1. hexagonal HfZrTiN3 (hafnium zirconium titanium nitride) (P6_3mc, No. 186): HSE calculated electronic band gap 0.00 eV
2. pyrite-type RuS2 (Pa-3), at 3 GPa: HSE calculated electronic band gap 1.76 eV; vs lab value: RuS2 (pyrite, Pa-3): band gap 1.25 eV (n-type)
3. trigonal As2 Co1 O6 (P-31m, No. 162): HISS (remark: not the ground state) calculated electronic band gap 5.50 eV
4. tetragonal Ni5GaSe2 (nickel gallium selenide) (I4/mmm, No. 139), biaxial ε∥ = -3%, (001) plane: rVV10 calculated electronic band gap 0.00 eV
5. triclinic Hf2 N2 O1 (P1, No. 1): HSE calculated electronic band gap 3.01 eV
6. orthorhombic lanthanum gallate (Pnma, No. 62): HSE calculated electronic band gap 5.45 eV; vs lab value: band gap 4.4 eV (orthorhombic perovskite)
7. monoclinic K2PdHg2Cl8 (potassium palladium mercury chloride) (C2/m, No. 12): GW (G0W0 from r2SCAN) calculated electronic band gap 4.36 eV
8. C6Cl4S4 (P21/c): GW (G0W0 from r2SCAN) calculated electronic band gap 3.12 eV
9. tetragonal BaCo2Ge2 (barium cobalt germanide) (I4/mmm, No. 139): r²SCAN calculated electronic band gap 0.00 eV
10. NaLi2Fe(CO3)(PO4) (P21): HSE calculated electronic band gap 4.22 eV
11. orthorhombic Cu-Zn-Ga compound Cu5ZnGa2 (Pmm2, No. 25): r²SCAN calculated electronic band gap 0.00 eV
12. rhombohedral Ni2FeNbO6 (nickel iron niobium oxide) (R3, No. 146): HSE calculated electronic band gap 3.54 eV
13. AuMnS2 (R-3m), on the lattice of AuCoS2: HSE (remark: doubtful: the cells may be in different spin or electronic states, so their differences needn't come from the stated change) calculated electronic band gap 1.38 eV
14. triclinic Al1 Cl7 Se1 (P1, No. 1): HSE calculated electronic band gap 4.11 eV
15. Cd3SeS2 (Fdd2): HSE calculated electronic band gap 1.89 eV
16. orthorhombic B1 K1 O5 Te1 (Pna2_1, No. 33): DD-r2SCANH with spin-orbit coupling calculated electronic band gap 5.88 eV
17. orthorhombic Cr2Sn2S5 (chromium tin sulfide) (Pnma, No. 62): HSE06+D3 calculated electronic band gap 1.10 eV
18. BaMnSi (Cmcm): HSE calculated electronic band gap 0.00 eV
19. zinc-blende ZnS (F-43m, No. 216): HSE calculated electronic band gap 3.28 eV; vs lab value: band gap 3.6 eV (sphalerite)
20. alpha-uranyl hydroxide: HSE calculated electronic band gap 3.91 eV
21. orthorhombic N8 Si6 Sr1 (Imm2, No. 44): HSE calculated electronic band gap 4.45 eV; vs lab value: band gap 3.6 eV (powder, diffuse reflectance edge)
22. tetragonal Ag4AlSnSb2 (silver aluminum tin antimonide) (P-4m2, No. 115): HSEsol calculated electronic band gap 0.00 eV
23. monoclinic BaLaCl5 (barium lanthanum chloride) (C2/c, No. 15): HSE calculated electronic band gap 5.50 eV
24. tetragonal Pd-Ni-Sn compound PdNiSn2 (P4mm, No. 99), biaxial ε∥ = +1.5%, (001) plane: HSE calculated electronic band gap 0.00 eV
25. LiNbO3 (Amm2): HSE calculated electronic band gap 3.49 eV; vs lab value: LiNbO3 (R3c): band gap 4.09 eV (UV absorption edge)
26. tetragonal Ge1 Te1 U1 (I4/mmm, No. 139): HSE calculated electronic band gap 0.00 eV
27. tetragonal H1 I1 Na2 (P4/nmm, No. 129): r2SCAN+rVV10 calculated electronic band gap 4.48 eV
28. tetragonal Ca-Mg-Au compound CaMg4Au2(001) slab (P4_2/mnm, No. 136), 11.1 Å thick film: v2-sregTM calculated electronic band gap 0.00 eV
29. tetragonal RbNaS (rubidium sodium sulfide) (P4/nmm, No. 129): GGA-PBEsol calculated electronic band gap 2.35 eV
30. CaGe3Se4 (Pm): HSE calculated electronic band gap 0.92 eV
31. trigonal KCeMo2O8 (potassium cerium molybdenum oxide) (P-3m1, No. 164): HSE calculated electronic band gap 3.02 eV
32. rhombohedral CsLiHg2Cl6 (cesium lithium mercury chloride) (R-3, No. 148): HSE calculated electronic band gap 3.90 eV